DFT results

LuTaO4 (space group P21/c), spin-unpolarized by r²SCAN -> computed smallest direct band-gap energy Eg,dir 4.14 eV
KNaZn2P2 (space group Pmma) by HSE06 -> computed smallest direct band-gap energy Eg,dir 1.62 eV
Rb3Nb3O6(BO3)2 (space group P31m) by GGA-PBEsol -> computed smallest direct band-gap energy Eg,dir 2.54 eV
CdI2-type VI2 by HSE06 -> computed smallest direct band-gap energy Eg,dir 3.82 eV
Mg(OH)2 (space group Cm) by HSE06 -> computed smallest direct band-gap energy Eg,dir 6.38 eV
GeS2 (space group Pmc21) by HSE06 -> computed smallest direct band-gap energy Eg,dir 2.48 eV
Tl2Cu2HfTe4 (space group Ibam) by r²SCAN+rVV10 -> computed smallest direct band-gap energy Eg,dir 0.81 eV
CsRb2Bi (space group Fm-3m) by HSE06 -> computed smallest direct band-gap energy Eg,dir 0.83 eV, theoretical density 4.49 g/cc
Ra2SrUO6 (space group P21/c) by HSE06 -> computed smallest direct band-gap energy Eg,dir 4.18 eV
Li2SbAsTe4 (space group Cm) by HSE06 -> computed smallest direct band-gap energy Eg,dir 1.14 eV
fluorite-type BaBr2 (space group Fm-3m) by HSE06 -> computed smallest direct band-gap energy Eg,dir 5.90 eV
Lu2O2S (space group P-3m1) by HSE06 -> computed smallest direct band-gap energy Eg,dir 4.20 eV, theoretical density 8.87 g/cc; vs experiment: band gap 4.48 eV (powder, diffuse reflectance), density 9.02 g/cm³ (hexagonal)
Cs5Au3O2 (space group Pbam) by HSE06 -> computed smallest direct band-gap energy Eg,dir 1.82 eV
tetragonal Na3PS4 (space group P-421c) by HSE06 -> computed smallest direct band-gap energy Eg,dir 3.37 eV; vs experiment: band gap 4.05 eV (powder, UV-vis diffuse reflectance)
CsTaF6 (space group R-3) by HSE06 -> computed smallest direct band-gap energy Eg,dir 8.74 eV, theoretical density 4.41 g/cc
Sr3Be2P2F4 (space group I4/mmm) by HSE06 -> computed smallest direct band-gap energy Eg,dir 2.12 eV
HgZnGeS4 (space group P-42c) by HSE06 -> computed smallest direct band-gap energy Eg,dir 2.67 eV, bandgap calculated with spin–orbit coupling (SOC) 2.45 eV, theoretical density 4.68 g/cc, ΔE vs. competing phases 19 meV per atom
O'3-NaNiO2 (space group C2/m) by HSE06 -> computed smallest direct band-gap energy Eg,dir 2.51 eV, theoretical density 4.82 g/cc; vs experiment: density 4.72 g/cm³ (monoclinic low-temperature form)
BaGa2GeS6 (space group P1) by r²SCANh -> computed smallest direct band-gap energy Eg,dir 3.94 eV, theoretical density 3.82 g/cc, ΔE vs. competing phases -9 meV per atom; vs experiment: BaGa2GeS6 (trigonal, R3): band gap 3.23 eV, density 3.89 g/cm³ (calculated from lattice parameters, X-ray)
Na2AuAs (space group Cmcm) by r²SCAN+rVV10 -> computed smallest direct band-gap energy Eg,dir 0.59 eV
Li4SeBr2 (space group R3m) by r²SCAN+rVV10 -> computed smallest direct band-gap energy Eg,dir 3.56 eV
K2SiAs2 (space group Ibam) by HSE06 -> computed smallest direct band-gap energy Eg,dir 2.09 eV
CuAuO (space group I4/mmm) by HSE06 -> computed smallest direct band-gap energy Eg,dir 2.40 eV, theoretical density 9.38 g/cc, ΔE vs. competing phases 405 meV per atom
Rb4K5Br9 (space group I4/mmm) by GGA-PBE -> computed smallest direct band-gap energy Eg,dir 4.18 eV
BaTeO3 (space group P21/m) by HSE06 -> computed smallest direct band-gap energy Eg,dir 3.88 eV; vs experiment: smallest direct gap 3.8 eV (powder, diffuse reflectance)
Sr2(CO3)(SeO3) (space group Pm) by GGA-PBEsol -> computed smallest direct band-gap energy Eg,dir 4.20 eV
KBaCeBiO6 (space group F-43m) by HSE06 -> computed smallest direct band-gap energy Eg,dir 3.50 eV
CuGa5S4 (space group I-4) by HSE06 -> computed smallest direct band-gap energy Eg,dir 1.99 eV
chalcopyrite CuAlS2 (space group I-42d) by r²SCAN+rVV10 -> computed smallest direct band-gap energy Eg,dir 2.23 eV; vs experiment: band gap 3.6 eV (chalcopyrite)
KScO2 (space group R-3m) by HSE06 -> computed smallest direct band-gap energy Eg,dir 5.90 eV, theoretical density 3.52 g/cc, ΔE vs. competing phases -94 meV per atom; vs experiment: density 3.46 g/cm³ (α-NaFeO2 type, powder)
GdGaWO6 (space group P321) by r²SCAN+U -> computed smallest direct band-gap energy Eg,dir 3.12 eV
Ag2PbS2 (space group P-3m1) by HSE06 -> computed smallest direct band-gap energy Eg,dir 1.18 eV